Calculations on the (0001) surface plane of titanium tin carbide Ti₆Sn₃C₄ [P6̄m2] with r2SCAN yield a workfunction of 4.99 eV.

Calculations on the (2 1 0) surface plane of intermetallic TiRhSn [F4̄3m] with r2SCAN yield a workfunction of 4.36 eV.

With r2SCAN, we obtain for the (1 1 1) surface plane of intermetallic ZrCoIrIn [F4̄3m] (outermost layer a half layer of Co, subsurface Zr) a workfunction of 3.58 eV.

Calculations on the (1 0 1) surface plane of holmium nickel boride HoNiB₄ [I4/mmm] (outermost layer NiB₂, subsurface Ho) with r2SCAN yield a workfunction of 3.35 eV.

With HSE06, we obtain for a (100) film of PdZrSb2 (about 8 Å thick (on the ordered crystal's own axes), with As for the outermost Sb) a workfunction of 4.45 eV.

Calculations on the (0 0 1) surface plane of intermetallic HfZrSn [Pnma] (13.6 Å film) with r2SCAN yield a workfunction of 3.22 eV.

Calculations on a free-standing 2D crystal of niobium tin sulfide NbSn₂S₆ [R3̄] (1 layer) with PBEsol (remark: doubtful: the cells may differ in a second way, such as a distortion that only some of them made, so their differences needn't come from the stated change) yield a workfunction of 6.13 eV.

Calculations on the (31̄2̄4) surface plane of intermetallic Sc₃Ni₂ [R3̄] (no spin) with r2SCAN yield a workfunction of 3.39 eV.

With r2SCAN, we obtain for the (101̄3) surface plane of Hf₂SnN MAX phase a workfunction of 3.94 eV.

Calculations on the (101̄1) surface plane of yttrium hafnium nitride YHf₂N₃ [P3̄m1] (outermost layer Y, subsurface N) with r2SCAN yield a workfunction of 2.85 eV.

With PBEsol, we obtain for the (0 0 1) surface plane of La₂SnSb₂Se₃ [P4/nmm] a workfunction of 4.51 eV.

Calculations on the (011̄2) surface plane of intermetallic TiNb₄Mo₃ [R3̄m] with PBEsol yield a workfunction of 3.96 eV.

In the lab, Au (phase not stated) shows a work function of 5.1 eV (measured in UHV). Calculations on the (0001) surface plane of Au [R3̄m] (7.1 Å film) with PBEsol yield a workfunction of 5.26 eV.

With LDA, we obtain for the (1 1 0) surface plane of intermetallic Cr₈Ru [I4/mmm] (18.1 Å film) a workfunction of 4.97 eV.

Calculations on the (101̄0) surface plane of intermetallic Zr₅Al₄ [P6₃/mcm] (outermost layer Al, subsurface Zr) with r2SCAN yield a workfunction of 4.46 eV.

Calculations on the (101̄0) surface plane of holmium copper silicide HoCuSi [P6₃/mmc] (outermost layer 2 Ho, subsurface CuSi) with r2SCAN yield a workfunction of 2.73 eV.

As measured, the (0001) surface of Ti (P63/mmc) has a work function of 4.45 eV ((0001) face). With r2SCAN, we obtain for the (0001) surface plane of α-Ti a workfunction of 4.53 eV.

With HSE06, we obtain for the (0001) surface plane of intermetallic RhZn₂Ga [P6₃/mmc] (11.9 Å film) (remark: doubtful) a workfunction of 4.17 eV.

Calculations on the (1 1 3) surface plane of intermetallic ThHg₂Sn [P4/mmm] with r2SCAN yield a workfunction of 3.66 eV.

With HSE06, we obtain for the (1 1 0) surface plane of intermetallic Ba₃Au [Cmcm] (4.2 Å film) a workfunction of 2.36 eV.